Calculated properties

As measured, LiBeP (P4/nmm) has a volume of 13.15 Å³/atom (diffraction). At the r2SCAN+rVV10 level, LiBeP in R-3m shows a volume per atom of 13.3 Å^3/atom.
According to PBEsol, Ti2AgAl in I4/mmm (lattice parameters set to Ti2CuAl values) has a net magnetic moment μ of 0.00 μB/atom.
At the r2SCAN+D4 level, Cd2SCl2 in P3m1 shows a calculated minimum direct energy gap of 1.23 eV.
According to PBEsol, rock-salt ScP has a phonon-limited electrical resistivity at 300 K in the lowest-resistivity direction of 12.14 μΩ cm, a resistivity anisotropy ρ_max/ρ_min of 1.00, a phonon contribution to the electrical resistivity at 77 K (Ziman formula) of 0.74 μΩ cm, a phonon-limited (1/ρ)(dρ/dT) at T = 300 K of 0.43 % per K, a Drude relaxation time at 300 K of 38.3 fs and a plasma frequency (PBEsol) of 3.24 eV.
In experiments on GaPO4 (P3121), the density is 3570 kg/m³. At the PBE level, GaPO4 in C2/m shows a calculated density of 4.35 g/cm³, a signed distance to the hull of all other phases (positive above) of 141 meV per atom and a cohesive energy (E_coh) of 5.06 eV/atom.
According to r²SCAN, FeAlF6 in R-3 has a volume per atom of 11.6 Å^3/atom.
At the r²SCAN level, LiB4F13 in P1 shows a volume per atom of 14.2 Å^3/atom.
According to r²SCAN, LiRuGa2 in Fm-3m has an intermediate-to-maximum principal plasma frequency ratio of 1, an imaginary part of the interband dielectric function averaged over 800–2500 nm of 27.8, an average C_abs/V of a small sphere in water (λ = 700–1350 nm) of 5.2 μm² per μm³ and an average C_abs/V of a small sphere in water (λ = 400–700 nm) of 20.6 μm² per μm³.
According to r2SCAN+rVV10, CaFeO2 in P-4m2 has a calculated density of 4.37 g/cm³, a signed distance to the hull of all other phases (positive above) of 73 meV per atom and a cohesive energy (E_coh) of 5.53 eV/atom.
According to r²SCAN, Tl2PtBr4 in P4/mmm has a calculated density of 6.30 g/cm³, a signed distance to the hull of all other phases (positive above) of 16 meV per atom and a cohesive energy (E_coh) of 2.89 eV/atom.
At the derived from harmonic phonons (r2SCAN+U, with PBEsol+U's Born charges) level, La7Mo7O30 in R-3 shows a harmonic volumetric heat capacity at 298 K (r2SCAN+U) of 2.42 MJ/(m³·K).
Experiment gives Ta4AlC3 (P63/mmc) a volume of 12.64 Å³/atom (293 K, diffraction). At the PBE level, Ta4AlC3 in P63/mmc shows a volume per atom of 12.9 Å^3/atom.
At the PET-OMAD-S (machine-learned potential) level, rutile MgF2 in P42/mnm shows a frequency of the lowest Γ-point optical mode (negative values denote imaginary frequencies) of -31.97 1/cm.
According to r²SCAN, WRuN in R3m has a basal-plane resistivity scaling figure of merit (ρ_0λ) of 10.55 10⁻¹⁶ Ω m² and a (ρλ)_c of 20.09 10⁻¹⁶ Ω m².
In the lab, Cu (Fm-3m) shows a shear modulus of 44 GPa (fcc), a Young's modulus of 120 GPa (fcc), a C11 of 168 GPa (single crystal, 300 K), a C12 of 122 GPa and a C44 of 75.4 GPa (at room temperature, by averaging published measurements, on single crystals). At the PET-OMAD-S (machine-learned potential) level, Cu in Fm-3m shows a Voigt–Reuss–Hill shear modulus of 51.65 GPa, a VRH-averaged elastic modulus E of 139.2 GPa, a C11 of 185.3 GPa, a C12 of 135.5 GPa, a C44 of 83.77 GPa and a largest normal-mode wavenumber at the simulation cell's Brillouin-zone center of 250.6 1/cm.
According to r2SCAN+rVV10, CsHg2Br5 in P21/m has a calculated density of 5.75 g/cm³, a signed distance to the hull of all other phases (positive above) of -2 meV per atom and a cohesive energy (E_coh) of 2.16 eV/atom.